1. Bi₂La₃Sb (space group P-3m1, no. 164): DFT (r2SCAN) net spin moment 0.0 μB/atom
2. MoAgCs₂Cl₆ (space group Fm-3m, no. 225): hybrid DFT (HSE06) calculated minimum direct band gap 2.79 eV
3. A15 SnV₃: DFT (PBEsol) bulk modulus B0 179 GPa
4. ordered Hf₀.₅Zr₀.₅O₂ (space group P2₁/m, no. 11), neutral Hf interstitial (Hfᵢ), 24-atom cell: DFT (PBEsol) maximum host-atom displacement Δr_max 0.236 Å
5. LiI (space group P6₃mc, no. 186): hybrid DFT (HSE06) calculated E_gap 5.4 eV [measured: LiI (P63mc): optical gap 6.12 eV (film, exciton spectrum)]
6. FeSr₄OS₄ (space group R-3m, no. 166): DFT (r2SCAN) calculated density 3.82 g/cm³, formation energy ΔEcp relative to the most competing phases 78 meV per atom, cohesive energy of the solid 4.83 eV atom⁻¹
7. Co3Ni7Si2 (space group P-3m1): DFT (r2SCAN) E_form -0.2 eV atom⁻¹
8. Cu2Al3TaS8 (space group R-3m): DFT (r2SCAN) E_form -1.0 eV atom⁻¹
9. HgGeTeO₆ (space group P312, no. 149): DFT (r2SCAN) net spin moment 0.0 μB/atom
10. CaICl (space group R-3m, no. 166): r2SCAN+rVV10 calculated density 3.45 g/cm³, formation energy ΔEcp relative to the most competing phases 24 meV per atom, cohesive energy of the solid 3.96 eV atom⁻¹
11. IrCoLaSi₂ (space group I-4m2, no. 119): DFT (PBE) bulk modulus B0 133 GPa
12. ordered Rb₀.₅K₀.₅F (space group P4/mmm, no. 123): DFT (PBEsol) calculated density 3.306 g/cm³, average nearest-neighbor distance 2.732 Å, mean nearest-neighbour (NN) distance of potassium for a coordination number of 6 2.733 Å, mean nearest-neighbour (NN) distance of rubidium for a coordination number of 6 2.733 Å
13. Cu₆BaAs₂ (space group P4/mmm, no. 123): DFT (r2SCAN) V/N 17 Å³/atom
14. LiBC (space group P6₃/mmc, no. 194): DFT (r2SCAN) phonon-screened binding energy Eb of the lowest-energy exciton 0.0093 eV, radius of the lowest-energy exciton including ionic screening 50.9 Å, relative weakening of the lowest-lying exciton's binding by ionic polarisation 54 %, phonon energy ħω below which 90% of the lattice screening arises 158 meV
15. KCuMnS2 (space group Cccm): DFT (PBE) calculated density 3.62 g/cm³, formation energy ΔEcp relative to the most competing phases -4 meV per atom, cohesive energy of the solid 3.66 eV atom⁻¹
16. AlVO4 (space group I-4m2), -0.5% biaxial strain in the (100) plane: DFT (PBEsol) (remark: doubtful) hole conductivity effective mass (directional harmonic mean) 1.874 m0
17. Tl₃BO₃ (space group P6₃/m, no. 176): hybrid DFT (HSE06) calculated E_gap 2.1 eV
18. Sr₂NaN (space group P-3m1, no. 164): DFT (r2SCAN) calculated density 2.74 g/cm³, formation energy ΔEcp relative to the most competing phases 8 meV per atom, cohesive energy of the solid 2.87 eV atom⁻¹, D(EF) 0.35 per eV per atom
19. LiCaHg (space group Imm2), wavelength: 633, thickness: 10: DFT (PBEsol) CIE b* 7, chroma 7, flat-surface absorptance averaged over the solar spectrum 26 %, luminous transmittance in daylight (10 nm film) 50 %, hyperbolic bandwidth 0.00 eV, reflectance difference between polarizations at 633 nm 5 points
20. BiSb₃Te₆ (space group Pm, no. 6), two-dimensional crystal, 1 layer: PBE+D3 calculated E_gap 0.9 eV [measured: bulk BiSb3Te6 (alloy, R-3m): band gap 0.17 eV (FTIR absorption edge)]
21. Al₂CoLa₂O₇ (space group P-42₁m, no. 113): r2SCAN+U calculated minimum direct band gap 3.31 eV
22. Ta₂Hf₃Mn₂O₁₃ (space group Cm, no. 8): DFT (PBE) V/N 14 Å³/atom
23. PtLaGe (space group I4₁md, no. 109): DFT (PBE) calculated density 9.64 g/cm³, formation energy ΔEcp relative to the most competing phases -84 meV per atom, cohesive energy of the solid 5.59 eV atom⁻¹, D(EF) 0.61 per eV per atom
24. ordered Ge₀.₈Si₀.₂ (space group I4₁/a, no. 88): r2SCAN+rVV10 lowest zone-center optical phonon frequency 104 cm^-1, ω_max(Γ) with LO–TO splitting 399 cm^-1
25. NbMo3 (space group P4/mmm): PET-OMat-S (machine-learned potential) c44 72.28 GPa, VRH Poisson's ratio 0.326, polycrystalline longitudinal elastic wave velocity vl 6.033 km/s, transverse sound velocity vt of the polycrystalline aggregate 3.068 km/s, ΘD (elastic) 403.4 K
26. LiRaLaCl6 (space group P3): r2SCAN+rVV10 total (electronic + ionic) dielectric constant 12
27. Be₂YLiO₄ (space group I-4, no. 82): DFT (r2SCAN) calculated density 4.09 g/cm³, formation energy ΔEcp relative to the most competing phases 114 meV per atom, cohesive energy of the solid 6.04 eV atom⁻¹
28. gamma-CuI (space group F-43m): DFT (PBE) calculated E_gap 1.1 eV [measured: band gap 3.12 eV]
29. SrNb3O6 (space group P6322): DFT (r2SCAN) net spin moment 0.0 μB/atom
30. GaAs, +1.5% shear strain between [110] and [001]: mBJ+SOC electron band mass 0.08 m0 [measured: unstrained GaAs (F-43m): electron mass 0.068 m_e (Γ valley)]
31. AuPd₂K₃H₇ (space group Pmmm, no. 47): r2SCAN+rVV10 spin polarization of the current (negative for minority spin) 0.0 %, Fermi velocity (RMS average) 11.29 10⁵ m/s, lowest intraband plasma frequency over all polarization directions 0.23 eV, ρ × λ 23.5 10⁻¹⁶ Ω m², ρλ along the best axis 12.7 10⁻¹⁶ Ω m², maximum plasma frequency over all directions 6.95 eV
32. CuBaSF (space group P4/nmm, no. 129): r2SCANh calculated E_gap 2.6 eV [measured: band gap 3.2 eV (P4/nmm, 298 K, bulk, undoped)]